{"compound": "CuFeCl4", "space_group": "C2221", "method": "r²SCAN+U+rVV10", "ρ_calc [g/cm^3]": 3.41}
{"compound": "Sc3AlO6", "space_group": "R3", "method": "DFT-PBEsol", "ΔHf [eV atom⁻¹]": -3.44}
{"compound": "YThFe4Ge4", "space_group": "P4/mmm", "system": "double counting: fixed, kelvin: 600", "method": "PBEsol+DMFT at 600 K with a fixed double counting", "share of the density of states projected onto magnetic ions at the poorer gap edge in dynamical mean-field theory (0 if there is no gap or a wide band sets it) [%]": 0.0}
{"compound": "Sm2Bi4O9", "space_group": "P2", "method": "DFT-r2SCAN", "ΔHf [eV atom⁻¹]": -2.09}
{"compound": "YPt5Sb", "space_group": "R-3m", "method": "DFT-r2SCAN", "magnetization M [Bohr magnetons per atom]": 0.00}
{"compound": "Na2MgHgP", "space_group": "P4/nmm", "method": "r²SCAN+rVV10", "magnetization M [Bohr magnetons per atom]": 0.00}
{"compound": "HfTa2C3", "space_group": "P-3m1", "method": "DFT-r2SCAN", "resistivity–mean free path product in the basal plane [10⁻¹⁶ Ω m²]": 10.44, "ρ0λ along c [10⁻¹⁶ Ω m²]": 12.08, "Poisson's ratio from the Hill-averaged bulk and shear moduli": 0.203, "longitudinal sound velocity vl (polycrystalline) [km/s]": 6.643, "isotropic aggregate VS [km/s]": 4.056, "θD^el [K]": 590.6}
{"compound": "AlBN2", "space_group": "R3m", "method": "DFT (LDA)", "theoretical VBM–CBM gap [eV]": 3.04}
{"compound": "L11 NiCu", "system": "neutral point defect V_Cu, 32-atom cell", "method": "DFT-PBEsol", "mean radial displacement of the defect's first coordination shell (positive outward) [angstrom]": -0.035, "largest displacement magnitude among host-lattice atoms [angstrom]": 0.047}
{"compound": "cubic AlP", "method": "HSE06@PBE", "theoretical VBM–CBM gap [eV]": 2.31, "measured": "band gap = 2.5 eV (4 K, excitonic edge of the indirect gap)"}
{"compound": "Zr2WFe3", "space_group": "P63/mmc", "method": "DFT-PBE", "ΔHf [eV atom⁻¹]": -0.21}
{"compound": "AcNbO4", "space_group": "I41/a", "method": "DFT-HSE06", "theoretical smallest direct gap [eV]": 6.07}